r²SCAN+U+rVV10 run on β-vanadium pentoxide finished: calculated E_gap = 1.89 eV [expt.: V2O5 (Pmmn): optical gap 2.31 eV (powder, diffuse reflectance)]
HSE06 run on monoclinic calcium gallate(001) slab in P21/c, outermost layer 2 O, subsurface O, O, Ga, Ga, CaGa and Ga, from the bulk band edges finished: surface IP = 8.42 eV
r²SCAN+U run on monoclinic F4 Mn1 V1 in P21/c, temp. 300 K finished: lattice contribution to the thermal conductivity = 7.4 W/(m·K), monoisotopic lattice thermal conductivity = 7.4 W/(m·K), lattice contribution to the thermal conductivity with 100 nm grains = 5.7 W/(m·K), thermal diffusivity due to phonons = 2.7 mm²/s, constant-volume heat capacity = 2.77 MJ/(m³ K), heat-capacity-weighted anharmonic linewidth (% of frequency) = 2.3
LAK run on tetragonal niobium nitride(110) slab in I41md, 4.1-Å-thick slab (remark: doubtful: it includes the strain energy of another functional's geometry) finished: γ_surf = 2.49 J/m^2
r2SCAN run on GdSnN in P4/nmm finished: K0 = 43 GPa
HSE06 run on triclinic TlPO4·H2O in P-1 finished: calculated minimum direct band gap = 3.71 eV, calculated band-gap energy (incl. SOC) = 3.57 eV, calculated smallest same-k valence-to-conduction gap with SOC = 3.73 eV
HSE06 run on amorphous O0.6667Zr0.3333, Pb replacing Zr (remark: this method failed its lab check; a learned potential made the glass) finished: SD of the (0/-1) level above EV over sites = 0.29 eV, SD of the (-1/-2) level above EV over sites = 0.20 eV, SD of the (0/-2) level above EV over sites = 0.24 eV
HSE06 run on amorphous O0.6667Si0.3333, Cr replacing Si (remark: this method missed its lab check; a learned potential made the glass; HSE06 spreads holes too much in silica; only 2 of 6 sites gave a value) finished: σ[ε_vert(+1→+2) − E_VBM] over sites = 0.09 eV
r2SCAN run on Hf3TiSb2As2 in P3m1 finished: interband imaginary permittivity ε″ at 0.5 eV = 54, interband imaginary permittivity ε″ at 0.75 eV = 41, interband imaginary permittivity ε″ at 1 eV = 34, interband imaginary permittivity ε″ at 1.25 eV = 27, interband imaginary permittivity ε″ at 1.5 eV = 20, interband imaginary permittivity ε″ at 2 eV = 17
r2SCAN run on tetragonal Mn1 Ti2 in I4/mmm finished: max. atomic moment = 0.62 Bohr magnetons, μ0M = 0.30 T, abs(P(EF)) = 57 %, lowest energy among non-FM spin configurations, referenced to FM = -27 meV per magnetic atom
r2SCAN run on tetragonal Cu2 Mg1 Mn1 S4 in I-42m finished: average volume per atom = 19.3 Å3/atom
r²SCAN+rVV10 run on monoclinic Ba2 La1 Nb1 O6 in P21/c, neutral missing O atom (site 3 of 3), 40-atom cell, μi = μi(pure element) (remark: doubtful: it includes the strain energy of another functional's geometry) finished: formation energy E_f = 6.80 eV
r2SCAN run on tetragonal In4 Sc5 Zr1 in P4/mmm finished: NN Sc–In separation = 3.12 Å, Zr–Zr nearest-neighbor distance = 3.20 Å
r2SCAN run on rhombohedral Ga1 P3 Se4 Y8 in R-3m finished: formation energy = -1.88 eV/atom
r²SCAN+rVV10 run on orthorhombic In1 Se5 Sn4 in Immm finished: hyperbolic spectral bandwidth Δ(ħω) = 0.00 eV, mean imaginary dielectric constant ε₂ due to interband transitions at wavelengths of 800 to 2500 nm = 24
r2SCAN run on hexagonal cobalt monogermanide in P6/mmm finished: interband imaginary permittivity ε″ at 0.5 eV = 13, interband imaginary permittivity ε″ at 0.75 eV = 14, interband imaginary permittivity ε″ at 1 eV = 14, interband imaginary permittivity ε″ at 1.25 eV = 17, interband imaginary permittivity ε″ at 1.5 eV = 26, interband imaginary permittivity ε″ at 2 eV = 15
r2SCAN run on orthorhombic Ir3 Si5 Zr2 in Ibam finished: unscreened Drude plasma energy = 2.50 eV, lowest bare plasma energy over all polarisations = 1.90 eV, energy of the lowest plasmon mode = 20.86 eV, opaque-surface solar absorptance α_sol = 52 %, light transmittance τv of a 10 nm layer = 24 %, hyperbolic spectral bandwidth Δ(ħω) = 0.00 eV
r2SCAN run on monoclinic La3 Ni1 Pt1 in P21/m finished: bare plasma frequency ωpl = 2.30 eV, rms band velocity at the Fermi level = 2.71 ×10⁵ m/s, ρ0 × λ = 27.4 ×10⁻¹⁶ Ω m², minimum plasma energy ħω_p = 1.88 eV, maximum plasma frequency = 2.82 eV, ρλ product along the best axis = 19.3 ×10⁻¹⁶ Ω m²
r²SCAN shifted to the HSE06 gap run on cubic F6 Li1 Sc1 Tl2 in Fm-3m finished: energy at which direct absorption first reaches 10 per micrometre = 5.65 eV, α at 589 nm (direct transitions only) = 0.00 per μm, ideal solar cell efficiency for a 0.5 μm thick absorber with direct absorption only = 0.0 %
r2SCAN run on rhombohedral Cr1 Mn3 S6(11-26) slab in R-3 (remark: on (11−26), next to Cr and S) finished: r2SCAN E_act for H2_ads dissociation = 0.88 eV, DFT-r2SCAN reaction barrier for H2 dissociation starting from the free molecule and clean surface = 0.738 eV, DFT-r2SCAN energy of side-by-side H2 dissociation products = 0.39 eV, ETS(H2 dissociation, r²SCAN) = 0.74 eV
HSE06 run on tetragonal F4 O5 Sr3 Ti2(101) slab in I4/mmm, outermost layer F, subsurface Sr, from the bulk band edges finished: surface IP = 6.03 eV
r²SCAN with HSE06 band edges run on rhombohedral Al1 B3 Ba3 O9 in R-3, Si replacing B, under the most favorable growth conditions for the defect finished: formation energy for EF in the middle of the band gap = 0.62 eV
r²SCAN+rVV10 run on monoclinic Cs2 Pu1 S3 in P21/m finished: total magnetic moment per atom = 0.67 Bohr magnetons per atom
r2SCAN run on Gd3MgAlS7 in P63, at 300 K finished: median phonon MFP for thermal transport = 45 nm, median vg of heat-carrying phonons = 2.4 km/s, median phonon lifetime (heat-carrying modes) = 18 ps
r²SCAN with HSE06 band edges run on orthorhombic magnesium silicon phosphide in Pna21, O replacing P, 4a position (0.05, 0.61, 0.36), optimal growth conditions for forming this defect finished: formation energy in the +1 charge state with the Fermi level at the valence band maximum = 0.91 eV, formation energy in the 0 charge state with the Fermi level at the valence band maximum = 2.06 eV, formation energy in the -1 charge state with the Fermi level at the valence band maximum = 3.51 eV
HSE06 run on monoclinic Ba8 In8 O19(010) slab in Cm, outermost layer 3 Ba, subsurface 4 O, from the bulk band edges finished: surface IP = 2.93 eV
r²SCAN+U run on Y3CrO6 in R-3, at 300 K finished: cubic-to-harmonic force ratio in percent at classical thermal displacements = 14, Γ_4ph as a percentage of Γ_total for heat-carrying phonons = 2, Wigner coherence term as a percentage of total κL = 3
r²SCAN+rVV10 run on Cs2NaScSb2 in Ibam finished: pressure coefficient of the band gap dE_g/dP = -9.7 meV/GPa, calculated dE_g/d ln V = 0.20 eV, calculated change in the smallest direct energy gap per unit volumetric strain = -0.10 eV, bulk modulus under hydrostatic loading = 20.3 GPa
r²SCAN with HSE06 band edges run on tetragonal Ag2 Ge1 Mg1 S4 in I-4, Tb replacing Ag, growth environment most conducive to this defect, lattice site 2c (0, 0.5, 0.25) finished: formation energy in the +2 charge state with the Fermi level at the valence band maximum = -0.23 eV, formation energy in the 0 charge state with the Fermi level at the valence band maximum = 3.04 eV
r²SCAN+rVV10 run on rhombohedral carbonyl sulfide(41-50) slab in R3m finished: γ_surf = 0.10 J/m^2
r²SCAN+U and HSE06 run on rhombohedral Bi3 Fe3 O12 Sr1 Ti1 in R3 (remark: signs depend on the cell's orientation) finished: piezoelectric charge coefficient d11 = 2.9 pC/N, piezoelectric charge coefficient d14 = 4.6 pC/N, piezoelectric charge coefficient d15 = -105 pC/N, piezoelectric charge coefficient d22 = 25.5 pC/N, piezoelectric charge coefficient d31 = -3.9 pC/N, piezoelectric charge coefficient d33 = -18.9 pC/N
r²SCAN+rVV10 run on monoclinic Bi2 Mg5 in C2/c finished: bare plasma frequency ωpl = 3.56 eV, rms band velocity at the Fermi level = 5.41 ×10⁵ m/s, ρ0 × λ = 23.0 ×10⁻¹⁶ Ω m², minimum plasma energy ħω_p = 2.47 eV, maximum plasma frequency = 4.00 eV, ρλ product along the best axis = 18.9 ×10⁻¹⁶ Ω m²